First-principles data

According to r2SCAN, Ir2In9 (#14) has a formation enthalpy of -0.21 eV/atom. According to r2SCAN, HfTaN (#129) has a real relative permittivity (n² − k²) at 633 nm of -5.4 and an ε2 at 633 nm of 15. According to r²SCAN+U+rVV10, Tl2PbMnCl6 (P-1) has an E_above_hull of 42 meV per atom, a theoretical density of 5.17 g/cc and a ΔHf (incl. SOC) of -1.284 eV/atom. According to r²SCAN with HSE06 band edges, Li at the Mg position (Li_Mg) in MgBeS2 (#122) has a number of unpaired electrons in the +1 charge state of 0.00, a number of unpaired electrons in the 0 charge state of 1 and a number of unpaired electrons in the -1 charge state of 0.00. According to r2SCAN, Ag2InBS4 (#82) has a cell volume per atom of 20.2 A^3/atom. At the r2SCAN level, MgTi2Co3 (#123) shows a Ti 3d PDOS at EF (states/eV/Ti atom) of 0.42 and a Co 3d PDOS at EF (states/eV/Co atom) of 0.30. At the Boltzmann equation in PET-MAD, on a structure that the potential relaxed and DFT didn't level, MgZn2Se3 (#9) (temperature: 300) shows a mean phonon thermal conductivity κph at room temperature from the Peierls-Boltzmann equation with a learned interatomic potential of 12.68 W/m·K, a largest eigenvalue of the κl tensor at room temperature (MLIP + BTE) of 13.81 W/m·K, a smallest eigenvalue of κ_lat (ML potential, phonon BTE, T = 300 K) of 11.18 W/m·K, a ratio of maximum to minimum directional lattice thermal conductivity at room temperature from the Boltzmann transport equation with a machine learning interatomic potential of 1.24, a mean lattice contribution to the thermal conductivity at room temperature with all elements monoisotopic (Boltzmann equation, machine-learnt potential) of 13.29 W/m·K and a mean ratio of phonon linewidth to phonon frequency at room temperature from the Boltzmann equation with MLIP force constants of 0.80 %. Measurements on MgZn2Se3 (alloy, P63mc) find a thermal conductivity of 2.287 W/(m K) (295 K, photopyroelectric calorimetry). At the r2SCAN level, MnAu6Ga2 (#15) shows a site-resolved magnetic moment (Mn) of 4.25 Bohr magnetons. At the PET-OMat-S (machine-learned potential) level, ZrMoO5 (C2/c) (remark: doubtful: it relaxed to a cell whose proportions differ from the given one's by over 8%) shows an isotropic shear modulus μ (Hill approximation) of 17.69 GPa, a Young's modulus (Voigt–Reuss–Hill average) of 47.80 GPa and an isotropic Poisson ratio (VRH) of 0.351. At the r2SCAN level, VCo5Pt6 (#71) shows a V 3d PDOS at EF (states/eV/V atom) of 0.74, a Co 3d PDOS at EF (states/eV/Co atom) of 0.54 and a Pt 5d PDOS at EF (states/eV/Pt atom) of 0.21. At the LDA level, a neutral Ti-on-Zr antisite (site 1 of 2) in a sheet of Zr2TiPdTe8 (36-atom cell) (remark: doubtful) shows an E_vac − EF of 5.03 eV. According to PBEsol on HSE06 bands + spin-orbit coupling, NaCdP (#129) has a spherically averaged electron mobility μn (300 K) of 811.0 cm²/Vs, an ab-plane electron mobility μe at room temperature of 859.9 cm²/Vs, an electron mobility μe in the c direction at room temperature of 713.2 cm²/Vs, a Tr(μh)/3 at room temperature of 46.61 cm²/Vs, a hole mobility in the ab plane at room temperature of 59.64 cm²/Vs and a μh,c (300 K) of 20.54 cm²/Vs. At the r²SCAN+rVV10 level, C18H14N2O4Zn (C2/c) shows an E(VB) − E(VB−1) of 0.00 eV. According to LDA, Pd4Al7In (P-43m) has a formation enthalpy of -0.60 eV/atom. At the PBEsol level, BeZnTe2 (P3m1) shows a lowest Γ-point phonon frequency excluding acoustic modes (imaginary reported as negative) of 50.80 1/cm, an ε∞ (isotropic average) of 8.068, a Tr(κL)/3 at room temperature of 20.98 W/m·K, a lattice thermal conductivity perpendicular to the c axis at room temperature of 22.85 W/m·K, a c-axis phonon thermal conductivity κph at room temperature of 17.24 W/m·K and an orientation-averaged phonon thermal conductivity at room temperature for isotopically pure material of 22.97 W/m·K. According to r²SCAN+rVV10, Rb3CaCe2S6 (#12) has a principal EFG component Vzz at the Ca site of 1.12 ×10²¹ V/m², an EFG asymmetry parameter η at the Ca site of 0.10, an abs(CQ) for Ca of 1.11 MHz and a highest Ca NQR frequency of 0.237 MHz.